Y4ScAg intermetallic in P4/mmm was studied in r2SCAN meta-GGA, where its Drude plasma frequency equals 2.85 eV, its RMS Fermi velocity equals 2.95 ×10⁵ m/s, its figure of merit ρ0λ equals 19.7 ×10⁻¹⁶ Ω m², its smallest principal plasma frequency equals 1.38 eV, its largest intraband plasma frequency equals 3.35 eV and its ρλ product along the best axis equals 14.4 ×10⁻¹⁶ Ω m².
Ta4SeS in P4mm was studied in r2SCAN+rVV10, where its formation energy from the elements equals -0.61 eV per atom.
Within r2SCAN+SOC, BaB2SnO6 in R-3 (-1.5% equibiaxial strain in (0001)) is found to have a cell volume per atom of 12.8 A^3/atom.
Within r2SCAN meta-GGA, LaTiPt2Al in I-4m2 is found to have a PDOS(EF) of lanthanum 5d orbitals per eV per atom of La of 0.91, a PDOS(EF) of lanthanum 4f orbitals per eV per atom of La of 0.12, a PDOS(EF) of titanium 3d orbitals per eV per atom of Ti of 1.90, a PDOS(EF) of platinum 5d orbitals per eV per atom of Pt of 0.29 and a PDOS(EF) of aluminum 3p orbitals per eV per atom of Al of 0.62.
Within r2SCAN meta-GGA, Y2HfIr2In3 intermetallic in Amm2 is found to have a Drude plasma frequency of 3.56 eV, an RMS Fermi velocity of 4.72 ×10⁵ m/s, a figure of merit ρ0λ of 20.1 ×10⁻¹⁶ Ω m², a smallest principal plasma frequency of 2.73 eV, a largest intraband plasma frequency of 4.71 eV and a ρλ product along the best axis of 12.9 ×10⁻¹⁶ Ω m².
AgZnIn4 in P4/mmm was studied in r2SCAN meta-GGA, where its imaginary part of the interband dielectric function at 3 eV equals 7.0 and its imaginary part of the interband dielectric function at 5 eV equals 2.1.
Within r2SCAN+rVV10, the (0001) surface of TbAl2Ge2 in P-3m1 is found to have a γ_surf of 0.97 J/m^2.
Within r2SCAN meta-GGA, TaV4Fe5 intermetallic in P4/mmm is found to have an optical reflectivity R at 450 nm of 51 %, an optical reflectivity R at 550 nm of 47 %, an optical reflectivity R at 633 nm of 51 % and an optical reflectivity R at 650 nm of 52 %.
The (0001) surface of potassium sodium aluminum antimonide K6Na3AlSb4 in P6_3/mmc (outermost layer half a plane of K, subsurface Sb, from the bulk band edges) was studied in r2SCAN+rVV10, where its surface electron affinity equals 1.53 eV.
the calcium scandium titanium selenide Ca7Sc16TiSe32 in C2/m was studied in HSEsol (remark: the magnetic order is undecided), where its net magnetic moment μ equals 0.04 μB/atom.
SnZrSe4 in C2/m was studied in revTPSS (remark: doubtful: it includes the strain energy of another functional's geometry), where its formation energy from the elements equals -0.85 eV per atom.
Within HSE06 hybrid DFT, the complex formed by a vacant W site and substitutional O on the S site in tungstenite (WS2) in P6_3/mmc is found to have an acceptor level (0/-) above Ev of 0.17 eV, an acceptor level (0/-) below Ec of 1.34 eV, a double acceptor level (-/2-) above Ev of 0.80 eV and a double acceptor level (-/2-) below Ec of 0.71 eV.
Within HSE06 hybrid DFT, Pt substituting for Al in double perovskite Sr2AlTaO6 in Fm-3m (1 in 4) is found to have a calculated maximum bandgap in the neighbourhood of the Fermi energy of 2.387 eV and a calculated E_LUMO − E_HOMO of 0.000 eV.
Ag2TcCl6 in R-3 was studied in r2SCAN+rVV10, where its formation energy from the elements equals -0.91 eV per atom.
post-perovskite CaIrO3 was studied in r2SCAN meta-GGA, where its calculated band gap equals 0.00 eV. Experiment gives CaIrO3 (Cmcm) a band gap of 0.34 eV (post-perovskite, resistivity).
Within r2SCAN meta-GGA, ThNpS2 in R-3m is found to have a magnetic moment on the thorium atom of -0.03 μB and a magnetic moment on the neptunium atom of 3.62 μB.
Ca2Ni3CuSi4 in P-4m2 was studied in r2SCAN meta-GGA, where its PDOS(EF) of calcium 3d orbitals per eV per atom of Ca equals 0.38, its PDOS(EF) of nickel 3d orbitals per eV per atom of Ni equals 0.47, its PDOS(EF) of copper 3d orbitals per eV per atom of Cu equals 0.15 and its PDOS(EF) of silicon 3p orbitals per eV per atom of Si equals 0.44.
Within r2SCAN+rVV10, CsCl-type NdZn(110)/trigonal Mg3Nb6O11(11-20) (remark: this method failed a lab check: work of separation) is found to have a work of interfacial separation of 2.38 J/m^2.
CeN2 in C2/c was studied in r2SCAN meta-GGA, where its formation energy from the elements equals -1.20 eV per atom.
Within r2SCAN meta-GGA, Ba8RhAu2Ga in Cmmm is found to have a Ga 4s PDOS per atom integrated over occupied states of 1.8, a mean energy of the filled gallium 4s states measured from the Fermi level of -5.59 eV, a Ga 4p PDOS per atom integrated over occupied states of 3.2 and a mean energy of the filled gallium 4p states measured from the Fermi level of -0.80 eV.
Within r2SCAN meta-GGA, the zinc beryllium selenide ZnBeSe2 in Pmn2_1 (temp. 300 K) is found to have a phonon frequency at which cumulative κ_lat reaches 50% of the total of 51 cm⁻¹ and a phonon frequency at which cumulative κ_lat reaches 90% of the total of 133 cm⁻¹.
Within r2SCAN with HSE06's shift, a-Sb37Te63 (remark: a learned potential made the glass; this method failed a lab check: Tauc gap, between like materials) is found to have a calculated Tauc-plot optical bandgap of 0.666 eV.
Within r2SCAN meta-GGA, the scandium titanium arsenide Sc5TiAs6 in C2/m is found to have a stiffness matrix element C46 of 19.4 GPa.
Within RPBE, the (110) surface of NiCuZnSn intermetallic in F-43m is found to have a RPBE ΔE_ads(*H) of -0.06 eV.